## rhombohedral ordered Sc0.5Al0.5N [R-3m]
optB88-vdW results
calculated minimum direct energy gap: 2.593 eV

## triclinic Br2ClSb [P1]
LDA results
calculated minimum direct energy gap: 2.874 eV

## CaSnCl6 [P312]
WC results
calculated minimum direct energy gap: 2.534 eV

## tetragonal O10Sn3Sr4 [I4/mmm], biaxially strained by +0.8% in the (100) plane
r²SCAN50 results
calculated minimum direct energy gap: 7.360 eV

## tetragonal ordered ZnS0.5Se0.5 [P-4m2], biaxially strained by +1.6% in the (001) plane
LAK results
calculated minimum direct energy gap: 2.435 eV

## tetradymite (Bi2STe2) [R-3m], +6.75% shear, axes [1-100] and [0001]
rev-vdW-DF2 results
remark: doubtful: the gap is so narrow that the bands may be crossed or inverted
calculated minimum direct energy gap: 0.133 eV
lab value: unstrained Bi2STe2 (R-3m): band gap 0.22 eV (polycrystal, from the Seebeck coefficient against temperature)

## PSi, ultrathin sheet, two monolayers stacked with a 180° twist, phosphorus over hollow sites
HSE06+D3 results
calculated minimum direct energy gap: 2.732 eV
bilayer E_bind per unit area: 0.210 J/m²

## monoclinic Pb3S2Se [C2/c]
r²SCANh results
calculated minimum direct energy gap: 1.052 eV

## CsPbI3 [P4/mbm]
LDA results
calculated minimum direct energy gap: 1.320 eV

## tetragonal N2OTaY [P4mm], external pressure of 10 GPa
TPSSh results
calculated minimum direct energy gap: 1.857 eV
lab value: N2OTaY (alloy, Pnma) at ambient pressure: band gap 2.1 eV (diffuse reflectance)

## monoclinic F2Sn [C2/m]
r²SCAN+rVV10 results
calculated minimum direct energy gap: 2.556 eV

## Cu3Ga3SiSe8 [P-4]
GW (G₀W₀@r²SCAN) results
calculated minimum direct energy gap: 1.635 eV

## cubic F6RbTa [Fm-3m], uniaxially strained by +3% along [111], zero transverse strain
HSE results
calculated minimum direct energy gap: 8.794 eV

## orthorhombic Ge3SeTe2 [Pmmn], biaxially strained by +2% in the (100) plane
HLE17 results
calculated minimum direct energy gap: 1.061 eV

## monoclinic Pb3SnTe4 [C2/m], biaxially strained by +0.5% in the (001) plane
HSE results
calculated minimum direct energy gap: 0.921 eV

## BaPbF6 [R-3m]
B3LYP results
calculated minimum direct energy gap: 5.492 eV

## monoclinic Ag2CdGeSeTe3 [Cm]
vdW-DF-C09 results
remark: doubtful: the gap is so narrow that the bands may be crossed or inverted
calculated minimum direct energy gap: 0.147 eV

## monoclinic C4H5N2O3P [P2_1/c], external pressure of 4 GPa
r²SCAN+D3(BJ) results
calculated minimum direct energy gap: 2.653 eV

## cubic AsCsRb2 [Fm-3m]
HSE results
calculated minimum direct energy gap: 1.353 eV

## K4Pt2Te3Se [Cm], +0.8% biaxial strain in the (100) plane
HSE results
calculated minimum direct energy gap: 1.997 eV

## trigonal Al2AsGaP2 [P3m1], under uniaxial strain of +1% in the [11-20] direction
HSE results
calculated minimum direct energy gap: 2.439 eV